Simulation summary

| formula | space group | theory | result | measured |
|---|---|---|---|---|
| CeTh2O4S2 | I4/mmm | HSE06 | calculated direct gap E_g^dir 1.68 eV | - |
| Na2B2S5 | Cmcm | PBE | calculated direct gap E_g^dir 2.23 eV | - |
| TaO2Cl2 | P-1 | r²SCAN+rVV10 | calculated direct gap E_g^dir 2.05 eV | - |
| Na2ThF6 | P321 | HSE06 | calculated direct gap E_g^dir 9.23 eV | - |
| Ti3W2O11Cl2 | P1 | r²SCAN+rVV10 | calculated direct gap E_g^dir 1.31 eV | - |
| RbAgHgTe2 | P2/m | HSEsol | calculated direct gap E_g^dir 0.74 eV; calculated density 6.66 g/cc; energy above the convex hull of competing phases 14 meV atom⁻¹ | - |
| HgTiO2 | Pmmn | r²SCAN+rVV10 | calculated direct gap E_g^dir 0.21 eV | - |
| BaPbHgF6 | P-6 | HSE06 | calculated direct gap E_g^dir 4.69 eV | - |
| NaTaO3 | R-3 | HSE06 | calculated direct gap E_g^dir 6.40 eV; calculated E_g (with SOC) 6.34 eV | NaTaO3 (perovskite, Pnma): band gap = 4.0 eV (approximate) |
| ScPO4 | Cmcm | HSE06 | calculated direct gap E_g^dir 5.61 eV | - |
| AlGeTe | R-3m | HSE06 | calculated direct gap E_g^dir 1.26 eV | - |
| NaBa3SbO6 | R-3c | HSE06 | calculated direct gap E_g^dir 4.89 eV; calculated E_g (with SOC) 4.75 eV; calculated density 5.98 g/cc; energy above the convex hull of competing phases -103 meV atom⁻¹ | - |
| Ca3Cu2Zn2P4 | P-3m1 | HSE06 | calculated direct gap E_g^dir 1.12 eV | - |
| SrN2 | I4/mmm | HSE06 | calculated direct gap E_g^dir 1.67 eV; calculated density 4.13 g/cc; energy above the convex hull of competing phases -121 meV atom⁻¹ | - |
| KNaTi2O5 | Cm | HSE06 | calculated direct gap E_g^dir 5.10 eV | - |
| ordered K0.5Na0.5H | I41/amd | HSE06 | calculated direct gap E_g^dir 4.77 eV | - |
| (SBr3)(SO3Cl) | P-1 | r²SCAN+D4 | calculated direct gap E_g^dir 2.73 eV | - |
| BaSr3P2Br2 | Cm | HSE06 | calculated direct gap E_g^dir 2.26 eV | - |
| NaLiCu2O4 | P-1 | HSE06 | calculated direct gap E_g^dir 2.82 eV | - |
| Mn2FeAuTe4 | P2221 | r2SCAN | calculated direct gap E_g^dir 0.58 eV | - |
| Mg3NiS4 | R-3m | r2SCAN | calculated direct gap E_g^dir 2.10 eV | - |
| LiV2ReO9 | P4/n | r2SCAN | calculated direct gap E_g^dir 1.36 eV | - |
| RaCdBr4 | I41/a | HSE06 | calculated direct gap E_g^dir 4.36 eV | - |
| Sr2CrNpO6 | I4/m | r²SCAN+U | calculated direct gap E_g^dir 1.07 eV | - |
| vacancy-ordered double perovskite Cs2TeCl6 | - | HSEsol | calculated direct gap E_g^dir 3.59 eV; calculated E_g (with SOC) 3.26 eV; calculated density 3.49 g/cc; energy above the convex hull of competing phases -83 meV atom⁻¹ | optical gap = 3.15 eV (powder, 300 K, UV-vis absorption), density = 3.49 g/cm³ (K2PtCl6 type, 298 K, pycnometry in toluene) |
| BaBr2F | Cmce | HSE06 | calculated direct gap E_g^dir 3.31 eV | - |
| S3O4Cl6 | C2 | HSE06 | calculated direct gap E_g^dir 4.13 eV | - |
| ordered Mg0.5Zn0.5As2 | F222 | HSE06 | calculated direct gap E_g^dir 1.76 eV | - |
| scheelite-type LiBiF4 | - | HSE06 | calculated direct gap E_g^dir 6.53 eV | - |
| TlOH | P-3m1 | HSE06 | calculated direct gap E_g^dir 2.73 eV | - |
| Ca2MnSb2 | Ibam | r2SCAN | calculated direct gap E_g^dir 1.21 eV | - |
| ZrSnS4 | P2/m | HSE06 | calculated direct gap E_g^dir 1.47 eV | - |